HSE06 gives V6CO2 (P-31m) (remark: doubtful: it includes the strain energy of another functional's geometry) an energy of formation of -1.09 eV per atom.

PBEsol predicts that monoclinic Ir₄Sb₃AsTe₄ (Cm) has an energy of formation of -0.39 eV per atom.

r²SCAN gives orthorhombic Cu₃Ti₂Hf₃ (Immm) an energy of formation of -0.06 eV per atom.

r²SCAN gives MnPd6Ag5 (Cmmm) an energy of formation of -0.15 eV per atom.

r²SCAN predicts that orthorhombic Y₃BS₆ (Cmc2₁) has an energy of formation of -1.88 eV per atom.

r²SCAN predicts that Sc6MgZn5 (Immm) has an energy of formation of -0.34 eV per atom.

HSE06 predicts that rhombohedral NbLa₂NaO₆ (R3) has an energy of formation of -3.08 eV per atom.

B3LYP predicts that orthorhombic NaAlC₂N₄ (Pbcn) has an energy of formation of -0.56 eV per atom.

PET-MAD-S 1.6 (machine-learned potential) gives hexagonal InCuY (P6̄2m) an energy of formation of -0.51 eV per atom.

r2SCAN-L predicts that MgTa2C (P63/mmc) has an energy of formation of -0.34 eV per atom.

SCAN+rVV10 predicts that hexagonal Sr₉Te₂SeC₉ (P6̄2m) (remark: doubtful: it includes the strain energy of another functional's geometry) has an energy of formation of -0.65 eV per atom.

BEEF-vdW gives orthorhombic Al₅AgNi₂ (Imm2) an energy of formation of -0.19 eV per atom.

r²SCAN predicts that trigonal ZnHg₃SeSTe₂ (P3m1) (3/3 SL) has an energy of formation of -0.28 eV per atom.

r²SCAN gives PuFe2GeC (Cmcm) an energy of formation of -0.24 eV per atom.

r²SCAN gives tetragonal Ru₂TmSi₂ (I4/mmm) an energy of formation of -0.97 eV per atom.

PBEsol predicts that rhombohedral Ga₂MgSiO₆ (R3) has an energy of formation of -2.35 eV per atom.

SCAN gives hexagonal Al₃Pd₂Sm (P6/mmm) an energy of formation of -0.98 eV per atom.

In experiments on ScP (Fm-3m), the formation enthalpy is -343 kJ/mol, or -1.78 eV/atom (298 K, Knudsen effusion at 1767-2209 K). rSCAN predicts that CsCl-type ScP has an energy of formation of -1.07 eV per atom.

r2SCAN+rVV10 predicts that monoclinic C₁₀H₈N₄O₃S (P2₁) has an energy of formation of -0.20 eV per atom.

vdW-DF-C09 gives Sb2B3N3P2 (R3m) (remark: doubtful: it includes the strain energy of another functional's geometry) an energy of formation of -0.01 eV per atom.

r2SCAN+rVV10 gives rhombohedral PtTaTe₃ (R3̄m) an energy of formation of -0.35 eV per atom.

r2SCAN+rVV10 predicts that tetragonal Ag₃PSe₄ (I4̄2m) has an energy of formation of -0.11 eV per atom.

HSE06 gives tetragonal Zn₂Zr₃Hf (P4mm) an energy of formation of -0.20 eV per atom.

r2SCAN+rVV10 gives YRhO3 (Pnma) an energy of formation of -2.50 eV per atom.